DFT results

Within hybrid DFT (HSE06), Cs2MgI2Cl2 (space group I4/mmm) (ε = -2.25% along [100], all other strain components zero) is found to have a computed smallest direct gap of 4.494 eV, an energy relative to the unstrained cell of 1.718 meV/atom and a uniaxial stress, positive in tension of -0.668 GPa.
As measured, ZnSe (F-43m) has a volume of 22.55 Å³/atom (diffraction). cubic ZnSe was studied in DFT (r2SCAN), where its volume equals 22.7 Å³ per atom.
Within DFT (r2SCAN), TaW5Mo3 (space group P-1) is found to have a states at the Fermi level of 0.37 per eV per atom.
NaH3F4 (space group R-3c) was studied in DFT (r2SCAN), where its mean electron effective mass equals 0.60 electron masses.
Within vdW-DF2, a (001) thin film of TiTaSn (roughly 7 Å in thickness, outermost Sn sites occupied by Sb) is found to have a density of states within about 0.2 eV of the Fermi level of 0.653 states/eV per atom.
Within DFT (r2SCAN), YBi(AsO4)2 (space group I-4m2) is found to have a shear modulus of 48 GPa and a Young's modulus of 128 GPa.
CuSe6Cl2 (space group P-1) was studied in r2SCAN+rVV10, where its distance to the next valence band of its spin equals 0.00 eV.
Within hybrid DFT (HSE06), K3LiGe2Si2 (space group Pnma) is found to have a computed least direct gap of 1.79 eV and a computed band gap with spin-orbit coupling of 1.79 eV.